First-principles data

Formula	Symmetry	Functional	Result	experiment
NbYO4	I41/amd	first-order quasi-harmonic phonons in HSE06 (with r2SCAN's k-mesh correction)	αL (directional avg., 300 K, HSE06) 4.6 10⁻⁶/K; HSE06 average coefficient of linear thermal expansion between 300 and 1000 K 5.5 10⁻⁶/K; average Grüneisen parameter at 300 K (HSE06) 0.82; HSE06 thermal pressure coefficient at 300 K 1.80 MPa/K; B_Reuss at 300 K from HSE06 130.1 GPa; constant-pressure heat capacity Cp at 300 K (HSE06) 115.8 J/(mol K)	-
AlHg2CuS4	I-4	first-order quasi-harmonic phonons in HSE06 (with r2SCAN's k-mesh correction)	αL (directional avg., 300 K, HSE06) 8.5 10⁻⁶/K; HSE06 average coefficient of linear thermal expansion between 300 and 1000 K 9.3 10⁻⁶/K; average Grüneisen parameter at 300 K (HSE06) 1.007; HSE06 thermal pressure coefficient at 300 K 1.71 MPa/K; B_Reuss at 300 K from HSE06 65.8 GPa; constant-pressure heat capacity Cp at 300 K (HSE06) 182.4 J/(mol K)	-
NbTbO4	C2/c	first-order quasi-harmonic phonons in HSE06 (with r2SCAN's k-mesh correction)	αL (directional avg., 300 K, HSE06) 10.9 10⁻⁶/K; average Grüneisen parameter at 300 K (HSE06) 1.81; HSE06 thermal pressure coefficient at 300 K 4.58 MPa/K; B_Reuss at 300 K from HSE06 126.4 GPa; constant-pressure heat capacity Cp at 300 K (HSE06) 115.8 J/(mol K); HSE06 volume at 300 K including vibrational effects 12.53 Å³/atom	volume 12.99 Å³/atom (296 K, diffraction)
LaMg2P2	P-3m1	first-order quasi-harmonic phonons in HSE06 (with r2SCAN's k-mesh correction)	αL (directional avg., 300 K, HSE06) 11.0 10⁻⁶/K; HSE06 average coefficient of linear thermal expansion between 300 and 1000 K 11.9 10⁻⁶/K; average Grüneisen parameter at 300 K (HSE06) 1.42; HSE06 thermal pressure coefficient at 300 K 2.41 MPa/K; B_Reuss at 300 K from HSE06 71.1 GPa; constant-pressure heat capacity Cp at 300 K (HSE06) 115.5 J/(mol K)	-
Si3PON5	P1	first-order quasi-harmonic phonons in HSE06 (with r2SCAN's k-mesh correction)	αL (directional avg., 300 K, HSE06) 1.1 10⁻⁶/K; HSE06 average coefficient of linear thermal expansion between 300 and 1000 K 2.6 10⁻⁶/K; average Grüneisen parameter at 300 K (HSE06) 0.26; HSE06 thermal pressure coefficient at 300 K 0.49 MPa/K; B_Reuss at 300 K from HSE06 146.5 GPa; constant-pressure heat capacity Cp at 300 K (HSE06) 134 J/(mol K)	-
thortveitite-type Lu2Si2O7	-	first-order quasi-harmonic phonons in HSE06 (with r2SCAN's k-mesh correction)	αL (directional avg., 300 K, HSE06) 2.3 10⁻⁶/K; HSE06 average coefficient of linear thermal expansion between 300 and 1000 K 3.4 10⁻⁶/K; average Grüneisen parameter at 300 K (HSE06) 0.47; HSE06 thermal pressure coefficient at 300 K 1.04 MPa/K; B_Reuss at 300 K from HSE06 153.0 GPa; constant-pressure heat capacity Cp at 300 K (HSE06) 188 J/(mol K)	linear thermal expansion coefficient 5.4 10⁻⁶/K (polycrystal, 295 to 1523 K, dilatometry up to 1250 °C)
zinc-blende GaP	-	first-order quasi-harmonic phonons in HSE06 (with r2SCAN's k-mesh correction)	αL (directional avg., 300 K, HSE06) 4.9 10⁻⁶/K; HSE06 average coefficient of linear thermal expansion between 300 and 1000 K 5.7 10⁻⁶/K; average Grüneisen parameter at 300 K (HSE06) 0.72; HSE06 thermal pressure coefficient at 300 K 1.26 MPa/K; B_Reuss at 300 K from HSE06 85.6 GPa; constant-pressure heat capacity Cp at 300 K (HSE06) 43.6 J/(mol K)	linear thermal expansion coefficient 4.7 10⁻⁶/K (cubic, single crystal, 300 K), Grüneisen parameter 0.76 (high-temperature value, thermal expansion), bulk modulus 87.4 GPa (zincblende, EXAFS), heat capacity 44.2 J/(mol K) (300 K)
ordered PrTa0.5Nb0.5O4	C2	first-order quasi-harmonic phonons in HSE06 (with r2SCAN's k-mesh correction)	αL (directional avg., 300 K, HSE06) 14.5 10⁻⁶/K; HSE06 average coefficient of linear thermal expansion between 300 and 1000 K 15.5 10⁻⁶/K; average Grüneisen parameter at 300 K (HSE06) 2.15; HSE06 thermal pressure coefficient at 300 K 5.03 MPa/K; constant-pressure heat capacity Cp at 300 K (HSE06) 118.8 J/(mol K); HSE06 volume at 300 K including vibrational effects 13.75 Å³/atom	-
CrBa3N3	P63/m	first-order quasi-harmonic phonons in HSE06 (with r2SCAN's k-mesh correction)	αL (directional avg., 300 K, HSE06) 12.6 10⁻⁶/K; HSE06 average coefficient of linear thermal expansion between 300 and 1000 K 12.66 10⁻⁶/K; average Grüneisen parameter at 300 K (HSE06) 0.50; HSE06 thermal pressure coefficient at 300 K 0.73 MPa/K; B_Reuss at 300 K from HSE06 17.4 GPa; constant-pressure heat capacity Cp at 300 K (HSE06) 147.0 J/(mol K)	-
Bi2HgO4	C2/m	first-order quasi-harmonic phonons in HSE06+D3 (with r2SCAN's k-mesh correction)	αL (directional avg., 300 K, HSE06) 13.6 10⁻⁶/K; HSE06 average coefficient of linear thermal expansion between 300 and 1000 K 14.2 10⁻⁶/K; average Grüneisen parameter at 300 K (HSE06) 0.75; HSE06 thermal pressure coefficient at 300 K 1.58 MPa/K; B_Reuss at 300 K from HSE06 35.1 GPa; constant-pressure heat capacity Cp at 300 K (HSE06) 149.1 J/(mol K)	-
HfSiO4	I41/amd	first-order quasi-harmonic phonons in HSE06 (with r2SCAN's k-mesh correction)	αL (directional avg., 300 K, HSE06) 2.9 10⁻⁶/K; HSE06 average coefficient of linear thermal expansion between 300 and 1000 K 3.9 10⁻⁶/K; average Grüneisen parameter at 300 K (HSE06) 0.76; HSE06 thermal pressure coefficient at 300 K 1.94 MPa/K; B_Reuss at 300 K from HSE06 224.8 GPa; constant-pressure heat capacity Cp at 300 K (HSE06) 99.6 J/(mol K)	linear thermal expansion coefficient 3.6 10⁻⁶/K (298 to 1573 K, XRD)
Ti2GeC MAX phase	P63/mmc	first-order quasi-harmonic phonons in HSE06 (with r2SCAN's k-mesh correction)	αL (directional avg., 300 K, HSE06) 7.7 10⁻⁶/K; HSE06 average coefficient of linear thermal expansion between 300 and 1000 K 8.88 10⁻⁶/K; average Grüneisen parameter at 300 K (HSE06) 1.57; HSE06 thermal pressure coefficient at 300 K 3.94 MPa/K; B_Reuss at 300 K from HSE06 167.1 GPa; constant-pressure heat capacity Cp at 300 K (HSE06) 80.4 J/(mol K)	linear thermal expansion coefficient 8.6 10⁻⁶/K (211 MAX phase, along c, high-temperature diffraction), bulk modulus 211 GPa (MAX phase)